First-principles data

Lu5 Pb3 (space group #193) by r2SCAN+rVV10 => net spin moment 0.00 μB per atom
As1 Co2 Te2 (space group #194) by linear response in r2SCAN => EPC constant λ 0.44
Au1 Cl1 Cs2 (space group #123) by the Bethe-Salpeter equation (on r2SCAN's bands) => BSE binding energy of the lowest singlet exciton 0.204 eV, E(first bright exciton) − E(S_1) 0.000 meV, energy difference ΔE between the first non-dark singlet state and the lowest singlet state 0.000 meV, total oscillator strength of the first bright excitonic transition 0.50 per nm³, oscillator strength f of the lowest-energy bright exciton, maximized over light polarization 1.5 per nm³
KTl2CrF6 (space group Fm-3m) by r2SCAN+U => mass density 5.98 g/cm³
Pb3O2(CO3) (space group Pnma) by r2SCAN+rVV10 => volume per atom 16.5 A^3/atom
BaMgTiO4 (space group P63) by r2SCAN meta-GGA => mass density 3.93 g/cm³, E_compound − E_competing phases 95 meV atom⁻¹, cohesive energy E_c 6.02 eV per atom
low-temperature orthorhombic La2NiO4 by r2SCAN+U => maximum atomic magnetic moment μ_max 1.61 μ_B, spontaneous magnetization 0.00 T, min(E_non-FM) − E_FM -120 meV per magnetic atom; vs expt.: ordered moment 1.7 μB (for Ni, roughly, by neutron diffraction)
Co2 Ru1 Ta1 (space group #123) by r2SCAN meta-GGA => computed band-gap energy 0.00 eV
SrGaSiH (space group P3m1), +1% biaxial strain in the (0001) plane by r2SCAN+D3(BJ) => orientationally averaged effective hole mass (harmonic average) 0.743 m_e, ΔE vs. the undeformed cell 1.759 meV atom⁻¹, direction-averaged in-plane stress σ_ip (positive for tension) 1.746 GPa
Li1 Se2 Y1 (space group #166) by DFT (PBEsol) => static dielectric constant 18.2
F9 Mg1 Pd2 Rb3 (space group #123) by r2SCAN meta-GGA => volume per atom 15.1 A^3/atom
K1 O2 Y1 (space group #166) by r2SCAN+rVV10 => mass density 4.20 g/cm³, E_compound − E_competing phases -154 meV atom⁻¹, cohesive energy E_c 5.81 eV per atom
Ag1 Cu2 Rh1 (space group #123) by DFT (PBEsol) => lowest Γ-point phonon frequency excluding acoustic modes (imaginary reported as negative) 36.97 cm⁻¹
K3P (space group P63/mmc) by PET-OMat-S (machine-learned potential) => E_form -0.23 eV per atom
As1 Fe1 P1 (space group #10) by r2SCAN meta-GGA => computed band-gap energy 0.45 eV
B2 Ba1 Ru4 Si2 (space group #81) by DFT (PBE) => net spin moment 0.00 μB per atom